Calculated properties

With revPBE, we obtain for O3-LiCoO2 a calculated band gap of 0.9 eV.
Calculations on GaAl2NP2 in P3m1 with HSE06@PBE yield a calculated band gap of 0.8 eV.
Calculations on LiPO3 in Pbcm (start: r²SCAN) with GW (G0W0@r2SCAN) yield a calculated band gap of 9.8 eV.
Calculations on K2CaMgF6 in Fm-3m with WC yield a calculated band gap of 6.7 eV.
Calculations on CdI2 in R3m with r2SCAN+rVV10 yield a calculated band gap of 2.7 eV. Experiment gives CdI2 (phase not stated) a band gap of 3.5 eV.
With PBE+D3(BJ), we obtain for VSn2Se6 in P-3m1 (shear strain of +1.12% between the [1-100] and [0001] directions) a calculated band gap of 0.0 eV.
With DFT (LDA), we obtain for CdCl2 in R-3m (+2.4% uniaxial strain along [11-20]) a calculated band gap of 3.0 eV. In the lab, unstrained CdCl2 (R-3m) shows a band gap of 6.4 eV (single crystal, near-normal-incidence reflectance).
With DFT-r2SCAN, we obtain for CaLaNi10H in Cmmm a calculated band gap of 0.0 eV.